First-principles data

Compound	Symmetry	Case	Method	Result	observed
Heusler LiNi₂Ge	-	-	r²SCAN	highest Γ-point phonon frequency without LO–TO splitting 468 1/cm; lowest optical phonon frequency 172 1/cm; RMS phonon frequency 275 1/cm	-
hexagonal sodium zinc arsenide NaZnAs	P6₃/mmc, #194	-	r²SCAN	highest Γ-point phonon frequency without LO–TO splitting 257 1/cm; ν (strongest Raman line) 257 1/cm; Raman scattering efficiency of the strongest peak above 50 cm⁻¹ 3480.9 10⁻⁹ per cm and steradian; total Raman scattering efficiency above 50 cm⁻¹ (excluding LO modes) 3481.5 10⁻⁹ per cm and steradian; area of the strongest Raman peak normalized to the total area above 50 cm⁻¹ (LO phonons omitted) 100 %	-
LiTi2Al5	P4/mmm	-	r²SCAN	highest Γ-point phonon frequency without LO–TO splitting 464 1/cm; lowest optical phonon frequency 190 1/cm; RMS phonon frequency 293 1/cm	-
rhombohedral RbBrO₃	R3m, #160	-	r²SCAN	highest Γ-point phonon frequency without LO–TO splitting 801 1/cm; position of the strongest Raman peak between 120 and 400 cm⁻¹ 157 1/cm; Raman scattering efficiency of the strongest peak in the 120–400 cm⁻¹ range 79.6 10⁻⁹ per cm and steradian; combined scattering efficiency of all Raman peaks from 120 to 400 cm⁻¹ (longitudinal optical phonons omitted) 129.9 10⁻⁹ per cm and steradian; area of the dominant Raman band in the 120–400 cm⁻¹ window normalised to the whole-spectrum area 11 %	-
orthorhombic KNa(NO₂)₂	Fddd, #70	-	r²SCAN	highest Γ-point phonon frequency without LO–TO splitting 1363 1/cm; ν (strongest IR line) 1256 1/cm; fraction of the total IR intensity in the strongest line 75 %; IIR of the most intense line 1818 km/mol per formula unit; volume-normalised total infrared band strength 19.63 km/mol per Å³	-
trigonal barium niobium oxide BaNb₂O₆	P3̄1m, #162	window: 700 1400	rev-vdW-DF2	highest Γ-point phonon frequency without LO–TO splitting 727 1/cm	-
rhombohedral ScNb₂B₄C	R3̄m, #166	-	r²SCAN	highest Γ-point phonon frequency without LO–TO splitting 823 1/cm; lowest optical phonon frequency 125 1/cm; RMS phonon frequency 494 1/cm	-
trigonal TaNbS₂Cl₂	P3m1, #156	-	vdW-DF-cx	highest Γ-point phonon frequency without LO–TO splitting 441 1/cm	-
rhombohedral sodium lithium niobium oxide NaLiNb₂O₆	R3, #146	-	r2SCAN+rVV10	highest Γ-point phonon frequency without LO–TO splitting 908 1/cm; position of the strongest Raman peak between 120 and 400 cm⁻¹ 253 1/cm; Raman scattering efficiency of the strongest peak in the 120–400 cm⁻¹ range 916.8 10⁻⁹ per cm and steradian; combined scattering efficiency of all Raman peaks from 120 to 400 cm⁻¹ (longitudinal optical phonons omitted) 4034.6 10⁻⁹ per cm and steradian; area of the dominant Raman band in the 120–400 cm⁻¹ window normalised to the whole-spectrum area 15 %	-
Sr5(PO4)3F	P63/m	-	r²SCAN	highest Γ-point phonon frequency without LO–TO splitting 1102 1/cm; position of the strongest Raman peak between 700 and 1400 cm⁻¹ 944 1/cm; Raman scattering efficiency of the strongest peak in the 700–1400 cm⁻¹ range 46.8 10⁻⁹ per cm and steradian; combined scattering efficiency of all Raman peaks from 700 to 1400 cm⁻¹ (longitudinal optical phonons omitted) 56.7 10⁻⁹ per cm and steradian; area of the dominant Raman band in the 700–1400 cm⁻¹ window normalised to the whole-spectrum area 44 %	-
Cs2KAuO	Cmcm	-	r2SCAN+rVV10	highest Γ-point phonon frequency without LO–TO splitting 364 1/cm; ν (strongest Raman line) 174 1/cm; Raman scattering efficiency of the strongest peak above 50 cm⁻¹ 1370.9 10⁻⁹ per cm and steradian; total Raman scattering efficiency above 50 cm⁻¹ (excluding LO modes) 2530.0 10⁻⁹ per cm and steradian; integrated intensity of the strongest Raman mode normalized to the total spectral area 54 %	-
orthorhombic zirconium niobium beryllium silicide Zr₃NbBe₃Si₃	Amm2, #38	-	r²SCAN	highest Γ-point phonon frequency without LO–TO splitting 700 1/cm; lowest optical phonon frequency 116 1/cm; RMS phonon frequency 371 1/cm	-
orthorhombic Na₂C₂O₄	Fddd, #70	-	r²SCAN	highest Γ-point phonon frequency without LO–TO splitting 1603 1/cm; position of the strongest Raman peak between 120 and 400 cm⁻¹ 139 1/cm; Raman scattering efficiency of the strongest peak in the 120–400 cm⁻¹ range 61.0 10⁻⁹ per cm and steradian; combined scattering efficiency of all Raman peaks from 120 to 400 cm⁻¹ (longitudinal optical phonons omitted) 81.8 10⁻⁹ per cm and steradian; area of the dominant Raman band in the 120–400 cm⁻¹ window normalised to the whole-spectrum area 46 %	Na2C2O4 (P21/c): highest zone-centre phonon = 1643 cm⁻¹ (Raman microprobe)
trigonal lithium yttrium magnesium bromide LiYMgBr₆	P312, #149	-	r2SCAN+rVV10	highest Γ-point phonon frequency without LO–TO splitting 272 1/cm; position of the strongest Raman peak between 120 and 400 cm⁻¹ 167 1/cm; Raman scattering efficiency of the strongest peak in the 120–400 cm⁻¹ range 116.0 10⁻⁹ per cm and steradian; combined scattering efficiency of all Raman peaks from 120 to 400 cm⁻¹ (longitudinal optical phonons omitted) 209.7 10⁻⁹ per cm and steradian; area of the dominant Raman band in the 120–400 cm⁻¹ window normalised to the whole-spectrum area 39 %	-
rhombohedral potassium lead chromium oxide K₂PbCr₂O₈	R3̄m, #166	-	r²SCAN	highest Γ-point phonon frequency without LO–TO splitting 967 1/cm	-
trigonal zirconium copper phosphide ZrCu₂P₂	P3̄m1, #164	-	r²SCAN	highest Γ-point phonon frequency without LO–TO splitting 352 1/cm; lowest optical phonon frequency 108 1/cm; RMS phonon frequency 221 1/cm	-
rhombohedral yttrium bismuth iodide YBiI₆	R3, #146	-	r²SCAN	highest Γ-point phonon frequency without LO–TO splitting 170 1/cm; ν (strongest Raman line) 108 1/cm; Raman scattering efficiency of the strongest peak above 50 cm⁻¹ 1177.8 10⁻⁹ per cm and steradian; total Raman scattering efficiency above 50 cm⁻¹ (excluding LO modes) 2637.4 10⁻⁹ per cm and steradian; area of the strongest Raman peak normalized to the total area above 50 cm⁻¹ (LO phonons omitted) 45 %	-
monoclinic zirconium tantalum hydride ZrTa₃H₄	P2/m, #10	-	r²SCAN	highest Γ-point phonon frequency without LO–TO splitting 1520 1/cm; lowest optical phonon frequency 122 1/cm; ν(H) for oscillation in unison with its own images 1321 1/cm	-
tetragonal Li₂AuSn₂ intermetallic	I4₁/amd, #141	-	r²SCAN	highest Γ-point phonon frequency without LO–TO splitting 329 1/cm; lowest optical phonon frequency 50 1/cm; RMS phonon frequency 189 1/cm	-
monoclinic BaCO₃	P2₁/m, #11	-	r²SCAN	highest Γ-point phonon frequency without LO–TO splitting 1441 1/cm; position of the strongest Raman peak between 120 and 400 cm⁻¹ 226 1/cm; Raman scattering efficiency of the strongest peak in the 120–400 cm⁻¹ range 31.9 10⁻⁹ per cm and steradian; combined scattering efficiency of all Raman peaks from 120 to 400 cm⁻¹ (longitudinal optical phonons omitted) 112.1 10⁻⁹ per cm and steradian; area of the dominant Raman band in the 120–400 cm⁻¹ window normalised to the whole-spectrum area 18 %	BaCO3 (Pnma): highest zone-centre phonon = 1520 cm⁻¹ (unpolarised Raman)
monoclinic NaBO₂	P2₁/c, #14	-	r²SCAN	highest Γ-point phonon frequency without LO–TO splitting 1519 1/cm; frequency of the highest-intensity Raman-active mode above 50 cm⁻¹ 1519 1/cm; Raman scattering efficiency of the strongest peak above 50 cm⁻¹ 21.4 10⁻⁹ per cm and steradian; total Raman scattering efficiency above 50 cm⁻¹ (excluding LO modes) 70.6 10⁻⁹ per cm and steradian; area of the strongest Raman peak normalized to the total area above 50 cm⁻¹ (LO phonons omitted) 30 %	-
cubic LiHf₆Be₂₂ intermetallic	Fm3̄m, #225	-	r²SCAN	highest Γ-point phonon frequency without LO–TO splitting 650 1/cm; lowest optical phonon frequency 70 1/cm; RMS phonon frequency 447 1/cm	-
tetragonal sodium rhenium oxide NaReO₄	I4₁/a, #88	-	r²SCAN	highest Γ-point phonon frequency without LO–TO splitting 991 1/cm; position of the strongest Raman peak between 700 and 1400 cm⁻¹ 985 1/cm; Raman scattering efficiency of the strongest peak in the 700–1400 cm⁻¹ range 292.0 10⁻⁹ per cm and steradian; combined scattering efficiency of all Raman peaks from 700 to 1400 cm⁻¹ (longitudinal optical phonons omitted) 368.4 10⁻⁹ per cm and steradian; area of the dominant Raman band in the 700–1400 cm⁻¹ window normalised to the whole-spectrum area 37 %	-
cubic potassium hafnium chloride K₂HfCl₆	Fm3̄m, #225	-	r2SCAN+rVV10	highest Γ-point phonon frequency without LO–TO splitting 349 1/cm	-
K2Zn2AlAs3	P63mc	-	r²SCAN	highest Γ-point phonon frequency without LO–TO splitting 356 1/cm	-
orthorhombic CsI₂Br	Pnma, #62	-	r²SCAN	highest Γ-point phonon frequency without LO–TO splitting 163 1/cm	-
hexagonal lanthanum rhodium boride LaRh₃B₂	P6/mmm, #191	-	r²SCAN	highest Γ-point phonon frequency without LO–TO splitting 549 1/cm; lowest optical phonon frequency 108 1/cm; ν(La) for oscillation in unison with its own images 102 1/cm	-
rhombohedral Sn₃SF₄	R3, #146	-	r²SCAN	highest Γ-point phonon frequency without LO–TO splitting 424 1/cm	-
vacancy-ordered double perovskite Rb₂TeCl₆	-	-	r2SCAN+rVV10	highest Γ-point phonon frequency without LO–TO splitting 297 1/cm; position of the strongest Raman peak between 120 and 400 cm⁻¹ 141 1/cm; Raman scattering efficiency of the strongest peak in the 120–400 cm⁻¹ range 1425.9 10⁻⁹ per cm and steradian; combined scattering efficiency of all Raman peaks from 120 to 400 cm⁻¹ (longitudinal optical phonons omitted) 2412.1 10⁻⁹ per cm and steradian; area of the dominant Raman band in the 120–400 cm⁻¹ window normalised to the whole-spectrum area 58 %	highest zone-centre phonon = 300 cm⁻¹ (powder, Raman)
orthorhombic KBa₂SbO	Cmcm, #63	-	r2SCAN+rVV10	highest Γ-point phonon frequency without LO–TO splitting 390 1/cm; ν (strongest Raman line) 59 1/cm; Raman scattering efficiency of the strongest peak above 50 cm⁻¹ 347.3 10⁻⁹ per cm and steradian; total Raman scattering efficiency above 50 cm⁻¹ (excluding LO modes) 951.4 10⁻⁹ per cm and steradian; integrated intensity of the strongest Raman mode normalized to the total spectral area 37 %	-
hexagonal sodium thallium telluride NaTlTe₂	P6̄m2, #187	-	r2SCAN+rVV10	highest Γ-point phonon frequency without LO–TO splitting 155 1/cm; lowest optical phonon frequency 39 1/cm; ν(Na) for oscillation in unison with its own images 138 1/cm	-
CsRb2AlF6	P21/m	-	r²SCAN	highest Γ-point phonon frequency without LO–TO splitting 592 1/cm; ν (strongest IR line) 569 1/cm; fraction of the total IR intensity in the strongest line 23 %; IIR of the most intense line 508 km/mol per formula unit; volume-normalised total infrared band strength 12.30 km/mol per Å³	-